Formula  Space group  Functional  Result  measured
cubic AsB  -  PET-OMat-S (machine-learned potential)  lattice thermal conductivity (κxx + κyy + κzz)/3 at room temperature 1064 W/(m K); mean phonon thermal conductivity κph at room temperature, excluding phonon-isotope scattering 1207 W/(m K)  thermal conductivity 11.4 W/(cm K), or 1140 W/(m K) (zincblende)
hexagonal CdTe  P6_3mc, #186  PET-OMAD-S (machine-learned potential)  lattice thermal conductivity (κxx + κyy + κzz)/3 at room temperature 5.122 W/(m K); κL perpendicular to c at room temperature 4.836 W/(m K); c-axis component of the lattice thermal conductivity tensor at room temperature 5.695 W/(m K); mean phonon thermal conductivity κph at room temperature, excluding phonon-isotope scattering 5.211 W/(m K)  CdTe (F-43m): thermal conductivity 7.5 W/(m K) (300 K); CdTe (sphalerite, F-43m): thermal conductivity 5.85 W/(m K) (300 K)